PET-OMat-S (machine-learned potential) run on niobium vanadium iron antimonide (NbV₃Fe₄Sb₄) [P4̄3m] finished: average volume per atom = 16.6 Å³ per atom
DFT (r2SCAN) run on strontium tantalum nitride (SrTaN₂) [R3̄m] finished: average volume per atom = 13.2 Å³ per atom
DFT (r2SCAN) run on MgRhTeO₆ [P3̄1c] finished: average volume per atom = 11.2 Å³ per atom
MACE-MPA-0 (machine-learned potential) run on Pb₂CuInO₃S [P4/nmm] (remark: doubtful: it relaxed to a cell whose proportions differ from the given one's by over 8%) finished: average volume per atom = 17.6 Å³ per atom
DFT (r2SCAN) run on intermetallic Sc₂Rh₄ZnGa [P4/mmm] finished: average volume per atom = 14.8 Å³ per atom
DFT (PBEsol) run on Pb3CaO4 [Cmmm] finished: average volume per atom = 16.5 Å³ per atom
PET-OMat-S (machine-learned potential) run on Pb3Au2Zn2P4 [P-3m1] finished: average volume per atom = 22.2 Å³ per atom
DFT (r2SCAN) run on intermetallic ScZr₂Bi [P4₂/mmc] finished: average volume per atom = 23.2 Å³ per atom
MACE-MPA-0 (machine-learned potential) run on CaGeTe2O8 [R-3m] finished: average volume per atom = 15.1 Å³ per atom
r2SCAN+rVV10 run on barium indium bismuth antimonide (Ba₂In₂Bi₂Sb) [C2/m] finished: average volume per atom = 35.1 Å³ per atom
r2SCAN+rVV10 run on C15H13ClNO2PSe [P-1] finished: average volume per atom = 11.0 Å³ per atom
hybrid DFT (HSE06) run on intermetallic Zr₆RuIn₂ [P6̄2m] finished: average volume per atom = 21.9 Å³ per atom
DFT (r2SCAN) run on MgAlO(PO₄) [P2₁/c] finished: average volume per atom = 12.1 Å³ per atom
DFT (PBEsol) run on rubidium sodium yttrium chloride (Rb₂NaYCl₆) [Fm3̄m] finished: average volume per atom = 29.5 Å³ per atom
DFT (r2SCAN) run on Ba3(BO3)As [P63/mmc] finished: average volume per atom = 23.1 Å³ per atom [experiment: volume 22.50 Å³/atom (diffraction)]
r2SCAN+D4 run on PtTeSe [P3m1] finished: average volume per atom = 22.8 Å³ per atom
PET-OMat-S (machine-learned potential) run on Al₇P₂As₃N₂ [R3m] finished: average volume per atom = 18.8 Å³ per atom
DFT-LDA run on intermetallic LiTaIrGa [F4̄3m] finished: average volume per atom = 13.8 Å³ per atom
r2SCAN+rVV10 run on Ba2CuZrN3 [Pmma] finished: average volume per atom = 20.0 Å³ per atom
SevenNet-0+D3(BJ) (machine-learned potential) run on cadmium telluride [R3m] finished: average volume per atom = 34.8 Å³ per atom [experiment: CdTe (F-43m): volume 34.01 Å³/atom (diffraction)]
DFT (r2SCAN) run on gold tantalum oxide (AuTaO₄) [P2/c] finished: average volume per atom = 12.6 Å³ per atom
PET-OMAD-S (machine-learned potential) run on intermetallic CaTiIrAl [F4̄3m] finished: average volume per atom = 16.5 Å³ per atom
r2SCAN+rVV10 run on rubidium manganese scandium selenide (Rb₃MnSc₂Se₆) [C2/m] finished: average volume per atom = 26.6 Å³ per atom
DFT (r2SCAN) run on beryllium cadmium tin oxide (BeCdSnO₄) [I4̄] finished: average volume per atom = 13.4 Å³ per atom
MS-B86bl run on hcp magnesium finished: average volume per atom = 23.4 Å³ per atom [experiment: volume 23.24 Å³/atom (diffraction)]
PET-OMat-S+D3(BJ) (machine-learned potential) run on ceria (CeO₂), (111) plane strained biaxially by +1% finished: average volume per atom = 13.5 Å³ per atom [experiment: unstrained CeO2 (Fm-3m): volume 13.19 Å³/atom (295 K, diffraction)]
DFT (r2SCAN) run on Ta3N5 [Cmcm], -1.5% uniaxial strain along [100] finished: average volume per atom = 12.8 Å³ per atom [experiment: unstrained Ta3N5 (Cmcm): volume 12.82 Å³/atom (diffraction)]
DFT (PBEsol) run on magnesium zinc telluride (MgZn₂Te₃) [Cmc2₁] finished: average volume per atom = 29.7 Å³ per atom
r2SCAN+rVV10 run on Al4Se5S [P1] finished: average volume per atom = 24.1 Å³ per atom
CHGNet 0.3.0+D3(BJ) (machine-learned potential) run on beta-arsenic telluride [R3̄m], under uniaxial strain of -1.5% in the [0001] direction finished: average volume per atom = 26.9 Å³ per atom [experiment: unstrained As2Te3 (C2/m): volume 28.25 Å³/atom (diffraction)]
r2SCAN+rVV10 run on 2H-WSe2 [P63/mmc] finished: average volume per atom = 20.7 Å³ per atom [experiment: volume 20.15 Å³/atom (diffraction)]
hybrid DFT (HSE06) run on intermetallic Ni₃AuIn₄ [Im3̄m] finished: average volume per atom = 16.4 Å³ per atom